{"formula": "ZrB12", "sg": "Fm-3m, #225", "xc": "PET-OMat-S (machine-learned potential)", "average volume per atom [Å³/atom]": 7.8, "observed": "volume = 7.82 Å³/atom (293 K, diffraction)"}
{"formula": "Mg3Mn3Se4Te2", "sg": "P3m1, #156", "case": "+2% biaxial strain in the (0001) plane", "xc": "CHGNet 0.3.0+D3(BJ) (machine-learned potential)", "remark": "not the ground state", "average volume per atom [Å³/atom]": 27.2}
{"formula": "BaSn2O5", "sg": "Cmmm, #65", "xc": "r2SCAN meta-GGA", "average volume per atom [Å³/atom]": 13.7}
{"formula": "La4ScTe5", "sg": "R-3m, #166", "xc": "r2SCAN+rVV10", "average volume per atom [Å³/atom]": 31.9}
{"formula": "B4NAs3", "sg": "Pmm2, #25", "xc": "HSE03", "average volume per atom [Å³/atom]": 11.5}
{"formula": "Se", "sg": "Cc", "xc": "r2SCAN+rVV10", "average volume per atom [Å³/atom]": 34.6, "observed": "Se (P21/c): volume = 30.28 Å³/atom (diffraction)"}
{"formula": "Pm6UO12", "sg": "R-3", "xc": "r2SCAN meta-GGA", "average volume per atom [Å³/atom]": 15.4}
{"formula": "cementite (Fe3C)", "sg": "Pnma", "xc": "DFT-LDA", "average volume per atom [Å³/atom]": 8.4, "observed": "volume = 9.66 Å³/atom (4 K, diffraction)"}
{"formula": "AgBiSF2", "sg": "Cmcm", "xc": "r2SCAN meta-GGA", "average volume per atom [Å³/atom]": 19.7}
{"formula": "Pd3Ga", "sg": "Pm-3m, #221", "xc": "r2SCAN-L", "average volume per atom [Å³/atom]": 15.0}
{"formula": "SbSeBr", "sg": "P63mc, #186", "xc": "DFT-LDA", "average volume per atom [Å³/atom]": 27.8}
{"formula": "RbK2PbF8", "sg": "P2/m, #10", "xc": "r2SCAN meta-GGA", "average volume per atom [Å³/atom]": 19.6}
{"formula": "MgInF6", "sg": "Fm-3m, #225", "xc": "r2SCAN meta-GGA", "average volume per atom [Å³/atom]": 16.4}
{"formula": "LiLu15Ti7WO40", "sg": "P1, #1", "xc": "r2SCANh", "average volume per atom [Å³/atom]": 13.9}
{"formula": "cubic BaTiO3", "xc": "r2SCAN meta-GGA", "average volume per atom [Å³/atom]": 12.8, "observed": "volume = 12.86 Å³/atom (diffraction)"}
{"formula": "NaCl-type GaN", "xc": "HSE06 hybrid DFT", "average volume per atom [Å³/atom]": 9.3, "observed": "GaN (P63mc): volume = 11.52 Å³/atom (diffraction)"}
{"formula": "Ca2Pd3Zn", "sg": "R-3m, #166", "xc": "DFT-LDA", "average volume per atom [Å³/atom]": 17.6}
{"formula": "VCrO3", "sg": "R-3c, #167", "case": "random-alloy phase", "xc": "r2SCAN+U", "average volume per atom [Å³/atom]": 9.9}
{"formula": "Bi2Fe1.5Al2.5O9", "sg": "Pbam, #55", "case": "random-alloy phase", "xc": "r2SCAN+U", "average volume per atom [Å³/atom]": 12.6}
{"formula": "Pb2ZrTiO6", "sg": "P4/mmm, #123", "xc": "r2SCAN meta-GGA", "average volume per atom [Å³/atom]": 13.4}
{"formula": "RhAg3Cu4", "sg": "I4/mmm, #139", "xc": "r2SCAN meta-GGA", "average volume per atom [Å³/atom]": 13.9}
{"formula": "Zr3Pd2NiAl3", "sg": "P-62m, #189", "case": "-1% uniaxial strain along [11-20]", "xc": "GGA-PBEsol", "average volume per atom [Å³/atom]": 16.7}
{"formula": "RuMo4Ni", "sg": "P3m1, #156", "case": "at 5 GPa", "xc": "CHGNet 0.3.0 (machine-learned potential)", "average volume per atom [Å³/atom]": 14.6}
{"formula": "NaNi3O6", "sg": "I41/amd", "xc": "r2SCAN+U+rVV10", "average volume per atom [Å³/atom]": 10.2}
{"formula": "CoRh6Pt", "sg": "P4/mmm, #123", "xc": "r2SCAN meta-GGA", "average volume per atom [Å³/atom]": 13.7}
{"formula": "Ba3SnAs3", "sg": "Pnma, #62", "xc": "r2SCAN+rVV10", "average volume per atom [Å³/atom]": 33.6}
{"formula": "MgZnSn2As4", "sg": "Pc, #7", "xc": "GGA-PBEsol", "average volume per atom [Å³/atom]": 26.2}
{"formula": "FeZn", "sg": "P4/mmm, #123", "xc": "r2SCAN meta-GGA", "average volume per atom [Å³/atom]": 12.5}
{"formula": "InAlGa2AsSb3", "sg": "Pm", "xc": "GGA-PBEsol", "average volume per atom [Å³/atom]": 28.6}
{"formula": "BaCoPuO5", "sg": "C2/c, #15", "xc": "r2SCAN+U", "average volume per atom [Å³/atom]": 16.1}
{"formula": "Hf4InGeC2", "sg": "P-6m2, #187", "xc": "r2SCAN meta-GGA", "average volume per atom [Å³/atom]": 16.7}
{"formula": "TiOF", "sg": "P41212, #92", "xc": "r2SCAN+U", "average volume per atom [Å³/atom]": 11.7}